Simulation summary

Task: estimate the PBEsol+DMFT result for NbW2Pt2Al4 in C222.
Answer: electronic heat capacity coefficient γ 13.851 mJ/(mol K²)

Q: What does r2SCAN meta-GGA give for tetragonal La$_2$Ag in No. 140?
A: The energy above hull is 33 meV/atom, the cohesive energy is 3.73 eV/atom, the states at Fermi level is 1.17 per eV per atom, the unenhanced Sommerfeld coefficient is 8.28 mJ/(mol K²) and the density is 6.95 g/cm³.

Q: What does r2SCAN meta-GGA give for Pd4Se in P-421c?
A: The energy above hull is 0.0 meV/atom, the cohesive energy is 3.96 eV/atom, the states at Fermi level is 0.45 per eV per atom, the unenhanced Sommerfeld coefficient is 5.25 mJ/(mol K²) and the density is 10.6 g/cm³.
In the lab, it shows a density of 10.74 g/cm³ (pycnometry).

Task: estimate the PBEsol+DMFT result for orthorhombic perovskite CaVO$_3$ (at a pressure of 2 GPa).
Answer: electronic heat capacity coefficient γ 9.530 mJ/(mol K²)
In experiments on CaVO3 (Pnma), the Sommerfeld coefficient is 9.25 mJ/(mol K²) (below 20 K, by heat-pulse calorimetry, on a polycrystal).

Q: What does r2SCAN, quasi-harmonic to first order, at constant pressure, with the electrons' part, if any give for monoclinic wolframite ScNbO$_4$?
A: The heat capacity at constant pressure at 300 K by r2SCAN is 112.8 J/(mol K).

Task: estimate the r2SCAN meta-GGA result for CoPt5Cu4 in P4/mmm.
Answer: energy above hull 18 meV/atom, cohesive energy 5.03 eV/atom, states at Fermi level 0.65 per eV per atom, unenhanced Sommerfeld coefficient 15.3 mJ/(mol K²), density 15.9 g/cm³ and formation energy with spin-orbit coupling -0.147 eV/atom

Task: estimate the r2SCAN meta-GGA result for monoclinic Y$_3$Pt$_4$Zn$_2$ in No. 12.
Answer: energy above hull 47 meV/atom, cohesive energy 5.30 eV/atom, states at Fermi level 0.53 per eV per atom, unenhanced Sommerfeld coefficient 11.34 mJ/(mol K²), density 10.92 g/cm³ and formation energy with spin-orbit coupling -1.039 eV/atom

Q: What does PBEsol+DMFT give for La2Pd3CuSi4 in P-4m2?
A: The electronic heat capacity coefficient γ is 9.48 mJ/(mol K²).

Q: What does PBEsol+DMFT give for hexagonal Sr$_2$PdAlGa$_2$ in No. 187?
A: The electronic heat capacity coefficient γ is 8.208 mJ/(mol K²).

Task: estimate the r2SCAN meta-GGA result for hexagonal La$_3$TiAs$_5$ in No. 193.
Answer: energy above hull 23 meV/atom, cohesive energy 4.87 eV/atom, states at Fermi level 0.23 per eV per atom, unenhanced Sommerfeld coefficient 4.77 mJ/(mol K²) and density 6.62 g/cm³

Q: What does PBEsol+DMFT give for AlTiZnGa in Pmmm?
A: The electronic heat capacity coefficient γ is 3.168 mJ/(mol K²).

Task: estimate the r2SCAN meta-GGA result for Ni$_2$In$_3$ with 2/12 of the In sublattice occupied by Al.
Answer: volume change on forming from the elements -10.9 %, heat of formation -0.280 eV/atom and energy above competing phases 0.026 eV/atom

Task: estimate the r2SCAN meta-GGA result for Zr3Al in I4/mmm.
Answer: energy above hull 34 meV/atom, cohesive energy 5.44 eV/atom, states at Fermi level 0.94 per eV per atom, unenhanced Sommerfeld coefficient 8.84 mJ/(mol K²) and density 5.89 g/cm³
In the lab, Zr3Al (Pm-3m) shows a density of 5.971 g/cm³ (X-ray density).

Q: What does r2SCAN meta-GGA give for β-SiB$_3$?
A: The isochoric heat capacity (50 K) is 1.6 J/(mol K), the isochoric heat capacity (100 K) is 10.0 J/(mol K), the isochoric heat capacity (200 K) is 32.8 J/(mol K), the isochoric heat capacity (298 K) is 52.4 J/(mol K), the isochoric heat capacity (600 K) is 82.0 J/(mol K) and the isochoric heat capacity (1000 K) is 92.8 J/(mol K).

Task: estimate the PBEsol+DMFT result for CuAsTe in Pmn21.
Answer: electronic heat capacity coefficient γ 2.670 mJ/(mol K²)

Task: estimate the r2SCAN, harmonic result for orthorhombic NaNb$_3$O$_8$ in No. 72.
Answer: ratio of the lowest phonon gap's upper edge to its lower (1 if there is no gap) by r2SCAN 1, zero-point energy by r2SCAN 69.8 meV per atom and vibrational entropy at 298 K by r2SCAN 223 J/(mol K)

Task: estimate the PBEsol+DMFT result for monoclinic Ba$_2$NiI in No. 11.
Answer: electronic heat capacity coefficient γ 6.544 mJ/(mol K²)

Q: What does PBEsol+DMFT give for La2TiZnAs2O2 in P-4m2 (-1.5% uniaxial strain along [100])?
A: The electronic heat capacity coefficient γ is 13.040 mJ/(mol K²).

Task: estimate the r2SCAN, quasi-harmonic to first order, at constant pressure, with the electrons' part, if any result for cubic Ba$_4$Au$_3$Si$_{20}$ in No. 223.
Answer: heat capacity at constant pressure at 300 K by r2SCAN 602 J/(mol K)

Task: estimate the r2SCAN meta-GGA result for PdCu3Au in C2/c.
Answer: energy above hull 15 meV/atom, cohesive energy 3.94 eV/atom, states at Fermi level 0.28 per eV per atom, unenhanced Sommerfeld coefficient 3.30 mJ/(mol K²), density 12.24 g/cm³ and formation energy with spin-orbit coupling -0.108 eV/atom

Task: estimate the r2SCAN meta-GGA result for orthorhombic LaPdIn$_2$ in No. 63.
Answer: vibrational entropy (50 K) 30.0 J/(mol K), vibrational entropy (100 K) 78.0 J/(mol K), vibrational entropy (200 K) 140.4 J/(mol K), vibrational entropy (298 K) 178.8 J/(mol K), vibrational entropy (600 K) 247.6 J/(mol K) and vibrational entropy (1000 K) 298.4 J/(mol K)

Task: estimate the r2SCAN+rVV10, harmonic result for trigonal Sr$_4$Cd$_2$As$_2$Se$_3$ in No. 164.
Answer: ratio of the lowest phonon gap's upper edge to its lower (1 if there is no gap) by r2SCAN 1, zero-point energy by r2SCAN 22.3 meV per atom and vibrational entropy at 298 K by r2SCAN 447 J/(mol K)

Task: estimate the r2SCAN meta-GGA result for orthorhombic Hf$_2$Pd$_3$In in No. 65.
Answer: energy above hull 99 meV/atom, cohesive energy 5.21 eV/atom, states at Fermi level 0.42 per eV per atom, unenhanced Sommerfeld coefficient 6.00 mJ/(mol K²), density 12.08 g/cm³ and formation energy with spin-orbit coupling -0.641 eV/atom

Task: estimate the r2SCAN, harmonic result for hexagonal Sc$_2$Nb$_2$AlC$_3$ in No. 194 (element: Al).
Answer: ratio of the lowest phonon gap's upper edge to its lower (1 if there is no gap) by r2SCAN 1.46, zero-point energy by r2SCAN 65.5 meV per atom, vibrational entropy at 298 K by r2SCAN 152.8 J/(mol K), mean frequency of Al's vibrations by r2SCAN 160 cm⁻¹, mean force constant of Al by r2SCAN 49 N/m and root-mean-square displacement of Al along one axis at 0 K by r2SCAN 0.0693 Å

Q: What does r2SCAN meta-GGA give for monoclinic Sc$_4$CS in No. 12?
A: The energy above hull is 65 meV/atom, the cohesive energy is 5.42 eV/atom, the states at Fermi level is 0.59 per eV per atom, the unenhanced Sommerfeld coefficient is 8.28 mJ/(mol K²) and the density is 3.17 g/cm³.

Task: estimate the r2SCAN meta-GGA result for TiNiPt2 in P4/mmm.
Answer: energy above hull 0.0 meV/atom, cohesive energy 6.00 eV/atom, states at Fermi level 0.15 per eV per atom, unenhanced Sommerfeld coefficient 1.40 mJ/(mol K²), density 14.83 g/cm³ and formation energy with spin-orbit coupling -0.811 eV/atom

Q: What does r2SCAN meta-GGA give for hexagonal Cu$_2$Ga in No. 189?
A: The energy above hull is 34 meV/atom, the cohesive energy is 3.63 eV/atom, the states at Fermi level is 0.26 per eV per atom, the unenhanced Sommerfeld coefficient is 1.80 mJ/(mol K²) and the density is 8.67 g/cm³.

Q: What does r2SCAN+rVV10 give for Rb2KTl3Cl6 in C2/m?
A: The isochoric heat capacity (50 K) is 179 J/(mol K), the isochoric heat capacity (100 K) is 256 J/(mol K), the isochoric heat capacity (200 K) is 287 J/(mol K), the isochoric heat capacity (298 K) is 294 J/(mol K), the isochoric heat capacity (600 K) is 298 J/(mol K) and the isochoric heat capacity (1000 K) is 299 J/(mol K).

Task: estimate the r2SCAN+rVV10 result for La3GeN in Pm-3m.
Answer: energy above hull 35 meV/atom, cohesive energy 5.38 eV/atom, states at Fermi level 0.60 per eV per atom, unenhanced Sommerfeld coefficient 7.05 mJ/(mol K²) and density 6.67 g/cm³

Q: What does a learned potential, harmonic, at constant volume, without any electrons' part, on a structure that the potential relaxed and DFT didn't give for monoclinic RuVO$_5$ in No. 13?
A: The harmonic heat capacity at 298 K by a learned potential is 124.6 J/(mol K).

Task: estimate the r2SCAN+rVV10 result for orthorhombic Sr$_2$ZnAs$_2$ in No. 72.
Answer: isochoric heat capacity (50 K) 50.5 J/(mol K), isochoric heat capacity (100 K) 94.0 J/(mol K), isochoric heat capacity (200 K) 115.5 J/(mol K), isochoric heat capacity (298 K) 120.5 J/(mol K), isochoric heat capacity (600 K) 123.5 J/(mol K) and isochoric heat capacity (1000 K) 124.5 J/(mol K)

Task: estimate the PBEsol+DMFT result for monoclinic Co$_2$Pt$_2$Ni$_5$ in No. 12.
Answer: electronic heat capacity coefficient γ 176.49 mJ/(mol K²)